Simulation summary

* Hf6Ag5Au (space group Cmm2, No. 35): PBEsol minimum optical phonon frequency ω_min at the Γ point (imaginary modes negative) 48.52 cm^-1
* Pt2NiAl3 (space group R3m), -0.5% biaxial strain in the (11-20) plane: PBEsol minimum optical phonon frequency ω_min at the Γ point (imaginary modes negative) 68.51 cm^-1
* CaAg6Ge2 (space group P4/mmm, No. 123): MACE-MPA-0 (machine-learned potential) minimum optical phonon frequency ω_min at the Γ point (imaginary modes negative) 57.26 cm^-1
* ordered In0.5Al0.25Ga0.25Te (space group I-42m, No. 121): MACE-MPA-0 (machine-learned potential) minimum optical phonon frequency ω_min at the Γ point (imaginary modes negative) 22.08 cm^-1
* SnGeO2 (space group P4/nmm), -1% uniaxial strain along [100]: rVV10 minimum optical phonon frequency ω_min at the Γ point (imaginary modes negative) -76.00 cm^-1
* trisodium phosphate (space group I-42m, No. 121): PBEsol minimum optical phonon frequency ω_min at the Γ point (imaginary modes negative) 129.2 cm^-1
* MgZn2Se3 (space group P31m): PBEsol minimum optical phonon frequency ω_min at the Γ point (imaginary modes negative) 50.84 cm^-1, average ε∞ 6.359, Tr(κL)/3 at 300 K 9.127 W/mK, phonon thermal conductivity perpendicular to the c-axis at 300 K 9.053 W/mK, lattice thermal conductivity κL along c at 300 K 9.274 W/mK, lattice thermal conductivity (κxx + κyy + κzz)/3 at 300 K with one isotope per element 9.442 W/mK; vs expt.: MgZn2Se3 (alloy, P63mc): thermal conductivity 2.287 W/(m K) (295 K, photopyroelectric calorimetry)
* nickel(II) telluride (space group R3m, No. 160): MACE-MPA-0 (machine-learned potential) minimum optical phonon frequency ω_min at the Γ point (imaginary modes negative) 84.58 cm^-1
* LiBiCl6 (space group P312, No. 149): r2SCAN minimum optical phonon frequency ω_min at the Γ point (imaginary modes negative) 54.91 cm^-1
* MgSc2HfN4 (space group P2/m, No. 10), +2% uniaxial strain along [100]: PET-OMAD-S (machine-learned potential) minimum optical phonon frequency ω_min at the Γ point (imaginary modes negative) 122.6 cm^-1
* LiCd2AlS4 (space group I-42m, No. 121): PBEsol minimum optical phonon frequency ω_min at the Γ point (imaginary modes negative) 65.00 cm^-1, average ε∞ 5.226, orientationally averaged refractive index in the long-wavelength limit 2.286, signed birefringence (nε − nω) 0.017
* KSrRhF6 (space group P312, No. 149), +1.5% biaxial strain in the (11-20) plane: r²SCAN+D3(BJ)-ATM minimum optical phonon frequency ω_min at the Γ point (imaginary modes negative) -57.40 cm^-1, average ε∞ 2.279, orientationally averaged refractive index in the long-wavelength limit 1.510
* ordered CaMnSn0.75Ge0.25 (space group I4mm, No. 107): r2SCAN (remark: not the ground state; doubtful) minimum optical phonon frequency ω_min at the Γ point (imaginary modes negative) 68.97 cm^-1
* SrMgCu2Hg2 (space group P-3m1, No. 164): PET-OMAD-S (machine-learned potential) minimum optical phonon frequency ω_min at the Γ point (imaginary modes negative) 49.08 cm^-1
* Ag2ScInS4 (space group I-4, No. 82), +1.2% shear strain between [001] and [100]: r2SCAN minimum optical phonon frequency ω_min at the Γ point (imaginary modes negative) 31.80 cm^-1, average ε∞ 6.001, orientationally averaged refractive index in the long-wavelength limit 2.450
* Hf3PtSe8 (space group P-3m1), -1.6% biaxial strain in the (0001) plane: r²SCAN+D3(BJ) minimum optical phonon frequency ω_min at the Γ point (imaginary modes negative) 15.34 cm^-1
* Sr2SnSiGe (space group Pm): r2SCAN minimum optical phonon frequency ω_min at the Γ point (imaginary modes negative) 72.48 cm^-1
* TiVB4 (space group Immm, No. 71): PET-OMat-S (machine-learned potential) minimum optical phonon frequency ω_min at the Γ point (imaginary modes negative) 282.4 cm^-1
* TlMgScCl6 (space group P312, No. 149): HSE06 minimum optical phonon frequency ω_min at the Γ point (imaginary modes negative) 37.17 cm^-1
* ordered Rb0.5K0.5O3 (space group C2/m, No. 12): HSE03 minimum optical phonon frequency ω_min at the Γ point (imaginary modes negative) -75.06 cm^-1
* titanium orthosilicate (space group C222_1, No. 20): SevenNet-0+D3(BJ) (machine-learned potential) minimum optical phonon frequency ω_min at the Γ point (imaginary modes negative) -51.14 cm^-1
* B19 TiPd: EAM (force field) minimum optical phonon frequency ω_min at the Γ point (imaginary modes negative) 77.62 cm^-1
* Ti2Rh2Co3Ni (space group Fmmm, No. 69), +2.4% uniaxial strain along [001], other dimensions held: PET-MAD-S 1.6 (machine-learned potential) minimum optical phonon frequency ω_min at the Γ point (imaginary modes negative) 75.82 cm^-1
* HfNiSi (space group P4/nmm, No. 129): PET-OMat-S (machine-learned potential) minimum optical phonon frequency ω_min at the Γ point (imaginary modes negative) 105.5 cm^-1
* CdZn2SeTe2 (space group P2, No. 3): HSE06 minimum optical phonon frequency ω_min at the Γ point (imaginary modes negative) 31.20 cm^-1
* α-SnS (space group Pnma): r2SCAN minimum optical phonon frequency ω_min at the Γ point (imaginary modes negative) 39.00 cm^-1, Tr(κL)/3 at 300 K 2.655 W/mK, lattice thermal conductivity (κxx + κyy + κzz)/3 at 300 K with one isotope per element 2.727 W/mK; vs expt.: thermal conductivity 2.42 W/(m K) (single crystal, 300 K, light flash and DSC)
* CaMgLaAg (space group P4mm): PBEsol minimum optical phonon frequency ω_min at the Γ point (imaginary modes negative) 83.41 cm^-1
* Lu4Ir2AgAuC2 (space group I4/mmm, No. 139), +2.25% shear strain between [100] and [001]: PBEsol minimum optical phonon frequency ω_min at the Γ point (imaginary modes negative) -34.82 cm^-1
* MgMnC2O6 (space group R-3, No. 148), -1% biaxial strain in the (10-10) plane: PBEsol minimum optical phonon frequency ω_min at the Γ point (imaginary modes negative) 170.0 cm^-1
* TiZn2Al (space group P4/mmm): PET-OMAD-S (machine-learned potential) minimum optical phonon frequency ω_min at the Γ point (imaginary modes negative) 148.1 cm^-1
* Ti3Pt (space group Pm-3n, No. 223), at 1.5 GPa: SevenNet-0 (machine-learned potential) minimum optical phonon frequency ω_min at the Γ point (imaginary modes negative) 72.75 cm^-1
* NaCu4P3 (space group R-3m): MACE-MPA-0 (machine-learned potential) minimum optical phonon frequency ω_min at the Γ point (imaginary modes negative) 68.69 cm^-1